With r2SCAN meta-GGA, we obtain for orthorhombic FeMo3 in Cmmm an electric field gradient Vzz at Fe of -1.47 ×10²¹ V/m² and an asymmetry parameter η of the Fe EFG tensor of 0.77.
Calculations on orthorhombic BeGeN2 in Pna21 with r2SCAN meta-GGA yield a dNN(Be–N) of 1.76 angstrom and a dNN(Ge–N) of 1.85 angstrom.
With r2SCAN meta-GGA, we obtain for orthorhombic Cu2Pd3As in Cmmm an electronic density of states at the Fermi level N(EF) of 0.44 per eV per atom.
Measurements on Ta3B4 (Immm) find a volume of 10.30 Å³/atom (diffraction). With r2SCAN meta-GGA, we obtain for orthorhombic Ta3B4 in Immm a cell volume per atom of 10.3 Å³ per atom.
With r2SCAN meta-GGA, we obtain for hexagonal Al9PdCa in P63/mmc a reflectance at a wavelength of 450 nm of 73 %, a reflectance at a wavelength of 550 nm of 69 %, a reflectance at a wavelength of 633 nm of 69 % and a reflectance at a wavelength of 650 nm of 70 %.
With r2SCAN meta-GGA, we obtain for tetragonal Pd2Pr2O5 in P42/m (remark: 4f levels left out) a computed E_gap of 1.48 eV.
Calculations on orthorhombic Au5Pd6As in Immm with r2SCAN meta-GGA yield a mass density of 14.54 g cm⁻³, an energy relative to the most stable decomposition products of 2 meV/atom, an energy of cohesion of 3.89 eV/atom and a D(EF) of 0.28 per eV per atom.
With r2SCAN+D3(BJ), we obtain for orthorhombic MoReS4 in Amm2 a mass density of 6.318 g cm⁻³, an avg. NN distance rNN of 2.380 angstrom, a lattice constant a of 3.149 angstrom, a unit cell dimension b of 12.45 angstrom, a c-axis lattice parameter of 5.505 angstrom and an average Re-site bond length (6 nearest neighbors) of 2.386 angstrom.
With r2SCAN meta-GGA, we obtain for orthorhombic cesium permanganate in Pnma an rms atomic displacement of cesium per Cartesian direction at 298 K of 0.170 angstrom, an rms atomic displacement of manganese per Cartesian direction at 298 K of 0.167 angstrom and an rms atomic displacement of oxygen per Cartesian direction at 298 K of 0.215 angstrom.
Calculations on monoclinic GaInZnSe2S2 in C2 with r2SCAN meta-GGA yield a hydrostatic pressure coefficient of the energy gap of 61.5 meV/GPa, a computed change in band gap per unit volumetric strain of -2.57 eV, a computed direct band gap deformation potential ∂Eg,dir/∂ln V of -2.57 eV and a bulk modulus (K) of 41.7 GPa.
With HSE06 hybrid DFT, we obtain for GaNbO4 in I41md a computed minimum direct band gap of 3.52 eV, a mass density of 5.80 g cm⁻³ and an energy relative to the most stable decomposition products of 71 meV/atom.
Calculations on rhombohedral Ag3K3As2 in R-3m with HSE06 with spin–orbit coupling yield a relaxation-time-normalized electrical conductivity of the undoped crystal parallel to the a axis at 900 K of 0.00056 ×10¹⁸ per Ω m s and an undoped conductivity σ along lattice vector c divided by scattering time τ at 900 K of 0.00014 ×10¹⁸ per Ω m s.
With r2SCAN meta-GGA, we obtain for trigonal CdBi2O6 in P321 a bulk modulus B0 of 121 GPa.
Calculations on Mg6GeO8 in Fm-3m with r2SCAN+D3(BJ)-ATM yield a formation energy of -2.82 eV/atom.
With r2SCAN meta-GGA, we obtain for tetragonal Ni14NbHf in P4/mmm a ρ × λ (worst axis) of 27.6 ×10⁻¹⁶ Ω m² and a spin polarisation of the current of 38 %.
With r2SCAN meta-GGA, we obtain for rhombohedral Pt7Ti6Ge3As4 in R3 a mass density of 9.84 g cm⁻³, an energy relative to the most stable decomposition products of 46 meV/atom and an energy of cohesion of 5.41 eV/atom.